Calculated properties

formula & symmetry & system & experiment & functional & remark & result \\
\hline
GaBNP & - & neutral Ga_B in a sheet, supercell size: 32 atoms & - & PBEsol & - & ionization potential 5.31 eV \\
Mn3SbTe3 & P63/m & at 300 K & - & r2SCAN+rVV10 & metallic, and in good metals electrons carry most of the heat; the lattice part leaves out scattering by electrons, so may be too high & phonon thermal conductivity 1.2 W/(m·K); kL (no isotope scattering) 1.2 W/(m·K); lattice thermal conductivity at a grain size of 100 nm 0.94 W/(m·K); phonon thermal diffusivity Dph 0.80 mm²/s; heat capacity at constant volume (Cv) 1.49 MJ/(m³ K); heat-capacity-weighted anharmonic phonon linewidth as a percentage of frequency 3.3 \\
VPd6Au2 & P-62m & - & - & r2SCAN & - & magnitude of the V spin magnetic moment with spin-orbit coupling 0.94 μB \\
SrIrN & P42/mmc & - & - & r2SCAN & - & N(EF) with SOC 0.28 per eV per atom \\
YAgS2 & P-421m & (001) surface, 8.2 Å film & - & r2SCAN+SOC & - & surface EA 3.28 eV \\
Sr2Si5N8 & Pmn21 & on the r2SCAN structure & optical gap 4.68 eV (at an unstated temperature, by diffuse reflection, on a powder) & G₀W₀@r2SCAN & - & calculated electronic band gap 5.07 eV \\
Ti2MoAl & Fm-3m & - & - & LAK & - & formation energy per atom -0.38 eV atom⁻¹ \\
SrRe3OsSi2 & Amm2 & - & - & Meep, on r2SCAN & - & dense-line contrast of the mask 93.0 %; best focus (BF) difference between two pitches on the photomask 7.9 nm \\
CaYAg6 & C2/m & - & - & r2SCAN & - & average Bader volume of Ca 12.9 Å3; average Bader volume of Y 15.2 Å3; average Bader volume of Ag 22.3 Å3 \\
Fe3PbSi2 & P-6m2 & - & - & BEEF-vdW & - & calculated electronic band gap 0.00 eV \\
Na3AlP2 & Ibam & hole-type charge carriers & - & r2SCAN + spin-orbit coupling & - & absolute Seebeck coefficient S(T = 600 K) at doping level N = 1e+18 cm⁻³ 756 uV/K; absolute Seebeck coefficient S(T = 600 K) at doping level N = 1e+19 cm⁻³ 558 uV/K; absolute Seebeck coefficient S(T = 600 K) at doping level N = 1e+20 cm⁻³ 360 uV/K; absolute Seebeck coefficient S(T = 600 K) at doping level N = 1e+21 cm⁻³ 167 uV/K \\
BiSe2 & C2/m & - & - & r2SCAN + spin-orbit coupling & - & VB spin splitting 0.00 meV; α (VB spin splitting) 0.00 eV Å; spin-splitting energy ΔE (CB) 0.00 meV; SOC-induced spin-splitting parameter α (conduction band) 0.00 eV Å \\
NiTeO & P4/nmm & - & - & r2SCAN & - & average volume per atom 17.8 A^3/atom \\
SmAgAs2 & P4/nmm & - & - & r2SCAN & - & ratio of absorption cross-section to particle volume for a small sphere suspended in water at wavelengths of 400 to 700 nm 17 μm²/μm³; ratio of absorption cross-section to particle volume for a small sphere suspended in water at wavelengths of 700 to 1350 nm 7.3 μm²/μm³ \\
BaMg2Bi2 & P-3m1 & hole-type charge carriers & - & HSE06 + spin-orbit coupling & - & absolute Seebeck coefficient S(T = 900 K) at doping level N = 1e+18 cm⁻³ 70 uV/K; absolute Seebeck coefficient S(T = 900 K) at doping level N = 1e+19 cm⁻³ 300 uV/K; absolute Seebeck coefficient S(T = 900 K) at doping level N = 1e+20 cm⁻³ 161 uV/K \\
wakefieldite (YVO4) & - & hole-type charge carriers & - & r2SCAN + spin-orbit coupling & - & absolute Seebeck coefficient S(T = 600 K) at doping level N = 1e+18 cm⁻³ 818 uV/K; absolute Seebeck coefficient S(T = 600 K) at doping level N = 1e+19 cm⁻³ 620 uV/K; absolute Seebeck coefficient S(T = 600 K) at doping level N = 1e+20 cm⁻³ 423 uV/K; absolute Seebeck coefficient S(T = 600 K) at doping level N = 1e+21 cm⁻³ 234 uV/K \\
ZrMo3V2N6 & P3m1 & - & - & PET-OMat-S (machine-learned potential) & without LO-TO splitting & ω_max(Γ) 596 cm^-1 \\
Bi(HSeO3)(SeO3) & Cc & hole trapped by its own lattice distortion & - & r2SCAN+rVV10 & - & trapping energy E_trap 0.88 eV; level position above the VBM 2.39 eV; structural distortion energy ΔE_dist 1.51 eV; migration barrier 0.56 eV \\
FeTaF6 & Fm-3m & - & - & r2SCAN+rVV10 & - & average volume per atom 16.0 A^3/atom \\
Ca3Mg2Ga & Cmmm & - & - & r2SCAN & - & calculated electronic band gap 0.00 eV \\
Mg3Ir4Al & Im-3m & - & - & PBEsol & - & shear modulus G 93 GPa; elastic modulus (E) 238 GPa \\
Ti2TaAl5 & I4/mmm & - & - & EAM (force field) & - & lowest ω_opt(Γ) (< 0 if imaginary) 82.00 cm^-1 \\
Rb3K3HgBr8 & R-3m & - & - & r2SCAN+rVV10 & - & average volume per atom 38.7 A^3/atom \\
TiZr5C3 & R3 & - & - & SevenNet-0 (machine-learned potential) & - & average volume per atom 16.9 A^3/atom \\
Ca2AlVO5 & Cm & evaluated at temperature T = 300 K & - & r2SCAN+U & - & κL along a 4.3 W/(m·K); lattice thermal conductivity along [010] 3.2 W/(m·K); κL,c 4.4 W/(m·K) \\
Y2Ni4ZnP3 & P-4m2 & - & - & r2SCAN & - & Y-site Vzz -3.92 ×10²¹ V/m²; asymmetry parameter η of the Y EFG tensor 0.50; Zn-site Vzz -4.63 ×10²¹ V/m²; asymmetry parameter η of the Zn EFG tensor 0.00; absolute value of eQV_zz/h at the zinc nucleus 13.6 MHz; highest Zn NQR frequency 4.09 MHz \\
monoclinic HfO2 & P21/c & Lu on Hf's site next to Sc on Hf's site & - & PBE0 & the host may rearrange around Lu_Hf–Sc_Hf(+1); the host may rearrange around Sc_Hf(+1) & pairing energy ((Lu_Hf-Sc_Hf)[+1] formed from Lu_Hf[0] + Sc_Hf[+1], positive means attraction) 0.90 eV \\
Zr4CuInC2 & P-6m2 & - & - & r2SCAN & - & ħω_p 2.91 eV; root-mean-square Fermi velocity 2.92 ×10⁵ m/s; ρ0λ product 21.2 ×10⁻¹⁶ Ω m²; lowest free-carrier plasma energy 1.51 eV; ωp,max 3.40 eV; ρ × λ (best axis) 16.5 ×10⁻¹⁶ Ω m² \\
ZrTa2Mo & Immm & - & - & r2SCAN & - & reflectance at 450 nm 50 %; reflectance at 550 nm 51 %; reflectance at 633 nm 57 %; reflectance at 650 nm 57 % \\
Ba3NbAs3O & Pnma & evaluated at temperature T = 300 K & - & r2SCAN+rVV10 & - & frequency below which phonons contribute 50% of κL 34 cm^-1; frequency below which phonons contribute 90% of κL 78 cm^-1 \\
GaAl3N4 & Pmn21 & v_N, 4b site (0.24, 0.66, 0.38), under growth conditions most favorable to the defect & - & r2SCAN with HSE06 band edges & - & formation energy at the VBM for charge state -3 19.64 eV \\
Ag2GeSbS4 & Pmn21 & - & - & r2SCAN & - & occupied Sb 5s band centre relative to EF -9.07 eV; number of 5p electrons per antimony atom in filled states 2.6; occupied Sb 5p band centre relative to EF -3.83 eV; number of 3p electrons per sulfur atom in filled states 4.7; occupied S 3p band centre relative to EF -4.25 eV \\